First-principles data

Crystal  Space group  Method  Result  experiment
Y₄In₃(BAs₂O₈)(AsO₄)₆  I4̄2m  B3LYP  theoretical smallest direct gap 4.47 eV; bandgap calculated with spin–orbit coupling (SOC) 4.46 eV; ρ 4.79 g/cm^3; energy above the lowest-energy combination of other phases 156 meV atom⁻¹  -
NaMnF₄ (sodium manganese fluoride)  P2₁/c  HSE  theoretical smallest direct gap 3.91 eV  -
cubic NiO  -  HSE  theoretical smallest direct gap 4.99 eV  NiO (R-3m): band gap 4.0 eV (powder, O K-edge x-ray emission and absorption)
BaSb2Te4  Fdd2  HSE  theoretical smallest direct gap 1.58 eV; bandgap calculated with spin–orbit coupling (SOC) 1.21 eV; theoretical smallest same-k valence-to-conduction gap with SOC 1.33 eV  -